Calculated properties

Calculations on hexagonal Ba3 Se5 V1 (P6₃/mcm) with HSE06 yield a calculated least direct gap of 0.56 eV.

With GW (G₀W₀@r2SCAN), we obtain for tetragonal Al2 Ge1 Se1 (I4̄2d) a calculated least direct gap of 2.30 eV, a quasiparticle weight at valence top of 0.77, a quasiparticle weight at conduction bottom of 0.79, a calculated band gap with spin-orbit coupling of 2.10 eV and a calculated least direct gap with spin-orbit coupling of 2.22 eV.

With HSE06, we obtain for monoclinic Ca4 Cl8 Hg1 (C2/m) a calculated least direct gap of 4.50 eV, a calculated band gap with spin-orbit coupling of 4.41 eV and a calculated least direct gap with spin-orbit coupling of 4.41 eV.

Calculations on In2Sn2O7 (Pnma) with r2SCAN yield a calculated least direct gap of 1.37 eV.

With HSE06, we obtain for monoclinic Ag2 Br6 Ni1 (P2₁/c) a calculated least direct gap of 0.55 eV.

Calculations on Na3SmTm2O6 (C2/m) with r2SCAN (remark: 4f levels left out) yield a calculated least direct gap of 4.92 eV.

With HSE06, we obtain for orthorhombic Ba1 Cd1 Ge1 S4 (Fdd2) a calculated least direct gap of 3.79 eV and a calculated band gap with spin-orbit coupling of 3.76 eV. In the lab, it shows a band gap of 2.58 eV (orthorhombic).

Calculations on orthorhombic K1 Ni1 O4 Pa1 (Imma) with HSE06 yield a calculated least direct gap of 4.58 eV and a calculated band gap with spin-orbit coupling of 4.32 eV.

Calculations on bixbyite In₂O₃ with HSE06+D3 yield a calculated least direct gap of 2.76 eV. As measured, it has an optical gap of 3.71 eV (bixbyite).

With HSE06, we obtain for ZnMnF5 (C2/c) a calculated least direct gap of 3.96 eV.

With r2SCAN, we obtain for tetragonal F2 K1 Li1 (P4/nmm) a calculated least direct gap of 7.81 eV.

Calculations on Y4Ga2O9 (P21/c) with HSE06 yield a calculated least direct gap of 5.35 eV and a calculated band gap with spin-orbit coupling of 5.35 eV.

Calculations on Ba2MgF6 (I4/mmm) with GW (G₀W₀@r2SCAN) yield a calculated least direct gap of 11.05 eV, a quasiparticle weight at valence top of 0.80, a quasiparticle weight at conduction bottom of 0.88, a calculated band gap with spin-orbit coupling of 10.99 eV and a calculated least direct gap with spin-orbit coupling of 11.01 eV.

Calculations on orthorhombic Cu1 Na1 S3 Zr1 (Cmcm) with HSE06 yield a calculated least direct gap of 1.43 eV. When it is measured, the band gap is 1.4 eV (powder, diffuse reflectance).

Calculations on monoclinic B2 Ba1 O6 Sc1 (C2/c) with HSE06 yield a calculated least direct gap of 0.64 eV.

With HSE06, we obtain for monoclinic As1 F4 K1 O1 (P2₁/c) a calculated least direct gap of 6.51 eV and a calculated band gap with spin-orbit coupling of 6.40 eV.

Calculations on trigonal Ba2 Co1 H6 Li1 (P3̄m1) with HSE06 yield a calculated least direct gap of 1.74 eV.

Calculations on trigonal Co1 Cr1 F6 Na1 (P3̄1c) with HSE06 yield a calculated least direct gap of 5.22 eV.

Calculations on Nb4Pt5Sn5 (I-4) with HSE06 yield a calculated least direct gap of 1.67 eV, a calculated band gap with spin-orbit coupling of 1.31 eV and a calculated least direct gap with spin-orbit coupling of 1.64 eV.

With HSE06, we obtain for monoclinic Br6 Cu2 Np1 (P2₁/c) a calculated least direct gap of 2.32 eV.

Calculations on orthorhombic Ca3 Se4 Sn1 (Cmmm) with HSE06 yield a calculated least direct gap of 2.41 eV, a calculated band gap with spin-orbit coupling of 2.37 eV and a calculated least direct gap with spin-orbit coupling of 2.37 eV.

Calculations on triclinic Ag1 Ce1 I6 (P1̄) with HSE06 yield a calculated least direct gap of 0.52 eV.

With HSE06, we obtain for orthorhombic Ni1 O4 Pt1 (Cmmm) a calculated least direct gap of 0.66 eV.

With r2SCAN+rVV10, we obtain for trigonal Bi1 Br6 Ca1 Rb1 (P312) a calculated least direct gap of 3.86 eV and a calculated band gap with spin-orbit coupling of 2.75 eV.